Simulation summary

Crystal, Space group, System, Functional, Remark, Result, expt.
TiO(SO4), C2/c, -, the Bethe-Salpeter equation (on r²SCAN's bands), -, lowest singlet exciton binding energy from the Bethe–Salpeter equation 1.217 eV; singlet–triplet energy gap ΔE_ST 77.1 meV; lowest bright exciton oscillator strength for optimally polarised light 3.9 per nm³; total oscillator strength f_tot of the first bright exciton 1.30 per nm³; energy of the first non-dark singlet exciton relative to the lowest singlet 0.000 meV; splitting between the lowest singlet and the lowest bright exciton 0.000 meV, -
CoPt2Te6, P-31m, -, r²SCAN+rVV10, -, Co-3d N(E_F) per eV per Co atom 0.19; Pt-5d N(E_F) per eV per Pt atom 0.080; Te-5s N(E_F) per eV per Te atom 0.009; Te-5p N(E_F) per eV per Te atom 0.20, -
In3GaP4, P-43m, Mg substituting for Ga, HSE, -, (0/−) acceptor level above the valence band 0.05 eV; (0/−) acceptor level below the conduction band 1.52 eV, -
FeGaIrO6, P-31c, -, r²SCAN+U, -, electron DOS effective mass 1.1 m₀; effective density of states in the conduction band at 300 K 2.9e+19 cm⁻³; separation between the lowest conduction band and the next one of the same spin 0.11 eV; hole effective mass m_h* 2.6 m₀; m_dh* 4.0 m₀; N_v at 300 K 2e+20 cm⁻³, -
Au7Zn2Al, C2/c, -, r²SCAN, -, ΔH_f -0.20 eV atom⁻¹, -
Mg2Co5GaB2, P4/mbm, -, r²SCAN, -, plasma frequency 3.44 eV; rms band velocity at the Fermi level 3.42 ×10⁵ m/s; ρ·λ 15.3 ×10⁻¹⁶ Ω m²; minimum plasma frequency 2.71 eV; largest principal plasma frequency 4.57 eV; best-axis ρλ 9.21 ×10⁻¹⁶ Ω m², -
c-BP, -, -, GGA-PBEsol, -, cell volume per atom 11.5 Å³ per atom, volume 11.68 Å³/atom (diffraction)
amorphous Ga22Se78 (at.%), -, -, r²SCAN with HSE06's shift, a learned potential made the glass, refractive index (1550 nm) 2.660, -
amorphous (Ta2O5)0.351(GeO2)0.365(PbO)0.284, -, -, r²SCAN, a learned potential made the glass, zero-frequency dielectric constant 16.758, -
YTaPd2Sn2, Pmn21, -, r²SCAN, -, ΔH_f -0.63 eV atom⁻¹, -
TaFe4Ag, F-43m, -, r²SCAN, -, density of states at the Fermi energy including spin-orbit interaction 1.13 per eV per atom, -
C2H4P4, Cc, -, rVV10, -, lowest zone-center optical phonon frequency (negative if imaginary) 24.48 cm^-1, -
Ag2MnF6, P42/mnm, -, r²SCAN+U and HSE06, has imaginary modes, low-frequency dielectric constant 6.0, -
HfFe, Pm-3m, -, r²SCAN, -, Im ε_inter at ħω = 3 eV 22; Im ε_inter at ħω = 5 eV 12, -
Ba2AuAl6Si4, R-3m, -, r²SCAN, -, real part ε_1 of the complex permittivity for 633 nm light 14; imaginary part of the relative permittivity at 633 nm 13, -
Ba2Ca2Ga3, C2/m, -, r²SCAN, -, crystal density 3.94 g/cm³, -
Ti6C3O2, C2/m, -, r²SCAN, -, stiffness matrix element C11 404 GPa; stiffness matrix element C12 124 GPa; stiffness matrix element C13 126 GPa; stiffness matrix element C22 409 GPa; stiffness matrix element C23 120 GPa; stiffness matrix element C33 363 GPa, -
Sc3Ni8Ga4, Fm-3m, -, r²SCAN, -, DOS at the Fermi level 0.74 per eV per atom, -
diamond cubic Si, Fd-3m, Te on Si's site next to interstitial C, HSE, the host may rearrange around Te_Si–C_i(0); shallow levels aren't counted, minimum stable charge 0 e, -
Ir3Te8, R-3, -, r²SCAN, -, cell volume per atom 25.0 Å³ per atom, -
Hg4At3Br5, Cm, -, r²SCAN+D3(BJ), -, calculated band gap E_g 1.75 eV, -
Ga(010) on top of W2B(101) (CuAl2 structure), -, -, r²SCAN+rVV10, -, ideal work of separation (W_sep) 3.61 J/m²; W_adh (upper limit 2 × metal surface energy) 2.64 J/m²; wetting angle 0 °; interlayer distance at the interface 1.38 Å, -
NaLaCr2O8, I-4m2, -, r²SCAN, -, ΔE_hull 0.0 meV/atom; cohesive energy E_c 5.30 eV atom⁻¹; crystal density 3.75 g/cm³, -
BeZn2PbTe4, P-42m, -, r²SCAN, -, calculated band gap E_g 0.22 eV, -
wendwilsonite (Ca2Mg(AsO4)2·2H2O), -, -, r²SCAN shifted to the HSE06 gap, -, RI at 589 nm (3° from the c axis) 1.68; index of refraction along b at a wavelength of 589 nm 1.70; refractive index at 589 nm nearly normal to the bc plane 1.72, -
Co2Pt3Cu, P4/mmm, -, r²SCAN, -, magnetic moment per atom 0.86 Bohr magnetons per atom, -
AgHgRhF6, P-31c, -, HSE, -, calculated minimum direct energy gap 2.54 eV; bandgap calculated with spin–orbit coupling (SOC) 2.48 eV; calculated smallest direct gap including spin–orbit coupling (SOC) 2.48 eV, -
YNb3Fe8, P3m1, -, r²SCAN, -, Y-4d N(E_F) per eV per Y atom 0.29; Nb-4d N(E_F) per eV per Nb atom 1.28; Fe-3d N(E_F) per eV per Fe atom 0.51, -
Au2Se, P4/nmm, at 300 K, r²SCAN+rVV10, -, "median velocity of phonons carrying heat along the worst-conducting direction 0.92 km/s; median τ_ph (heat carriers, lowest-κ direction) 27 ps", -
Ti3Fe4Ge, Im-3m, -, GGA-PBEsol, -, crystal density 7.59 g/cm³; decomposition energy ΔE_d (compound minus competing phases) 20 meV/atom; DOS(E_F) 0.12 per eV per atom, -
MgCdZn2Te4, I-42m, "Al on Mg's site, in the growth that favours it most", r²SCAN+rVV10 with HSE06 band edges, -, formation energy ΔE_f with the Fermi level at the center of the bandgap 0.01 eV, -
Ta3Si2(110), P4/mbm, "terminated by Ta2Si2 over Si and, on the other side, terminated by Si over Ta", r²SCAN, -, mean E_surf 2.50 J/m²; average isotropic surface stress (positive = tensile) 2.3 N/m, -